Computed values

Formula  Symmetry  System  Theory  Volume [Å³/atom]  measured
SnSe  I4/m  +0.8% biaxial strain in the (001) plane  DFT-PBEsol  32.1  unstrained SnSe (Fm-3m): volume 27.27 Å³/atom (diffraction)
BaZr3O4F6  Fm-3m  -  DFT-r2SCAN  12.0  -
CaSc4Au5  P4/mmm  -  DFT-r2SCAN  20.1  -
NbRu₅PtAl₅  I-4m2  -  r2SCAN+rVV10  13.7  -
MgCd₃HgSe₅  R3m  -  PET-OMat-S+D3(BJ) (machine-learned potential)  28.3  -
In2AlP2As  I4/mmm  -  DFT-r2SCAN  19.9  -
Na₃SF  Pm-3m  -  DFT-r2SCAN  16.8  -
Ca₃GeO₀.₂₅N₀.₇₅  Pm-3m  statistically disordered mixed crystal  DFT-r2SCAN  21.7  -